How well do first-principles methods describe β-Sr2SiO4 (P21/c)?

### Heat capacity at 300 K
| source | value | notes |
|---|---|---|
| r2SCAN, quasi-harmonic to first order, at constant pressure, with the electrons' part, if any | 133 J/(K mol Sr2SiO4) | calculated |
| r²SCAN | 133 J/(K mol Sr2SiO4) | calculated |
| a learned potential, quasi-harmonic to first order, at constant pressure, without any electrons' part, on a structure that the potential relaxed and DFT didn't | 131.6 J/(K mol Sr2SiO4) | calculated |
| lab | 134.3 J/(mol K) | heat capacity, 298.15 K, evaluated compilation |

### Formation energy
| source | value | notes |
|---|---|---|
| the RPA on formation and cohesion (on r2SCAN's orbitals) | -3.34 eV/atom | calculated |
| r2SCAN+D3(BJ)-ATM | -3.347 eV/atom | calculated |
| rMS-RPBEl | -2.904 eV/atom | calculated |
| SevenNet-0+D3(BJ) (machine-learned potential) | -3.176 eV/atom | calculated |
| r2SCAN+rVV10 | -3.358 eV/atom | calculated |
| SevenNet-l3i5 (machine-learned potential) | -3.029 eV/atom | calculated |
| HSE06 | -3.121 eV/atom | calculated |
| SevenNet-0 (machine-learned potential) | -3.065 eV/atom | calculated |
| PBEsol | -3.12 eV/atom | calculated |
| MACE-MPA-0+D3(BJ) (machine-learned potential) | -3.288 eV/atom | calculated |
| r2SCAN0 | -3.33 eV/atom | calculated |
| MACE-MPA-0 (machine-learned potential) | -3.177 eV/atom | calculated |
| r²SCAN | -3.296 eV/atom | calculated |
| r2SCAN+D3(BJ) | -3.356 eV/atom | calculated |
| lab | -2329 kJ/mol, or -3.448 eV/atom | formation enthalpy, monoclinic |